Reported measurements

[measured] BaZn13 (NaZn13 type, Fm-3c, Z = 8): conventional cell volume = 1880 Å³
[measured] KPH2O4 (P21, 64 atoms per cell, 293 K, diffraction): conventional cell volume = 787 Å³
[measured] V3Ge (beta-W type (A15), Pm-3n, 8 atoms per cell): conventional cell volume = 108 Å³
[measured] NaCl (Fm-3m, Z = 4): conventional cell volume = 180 Å³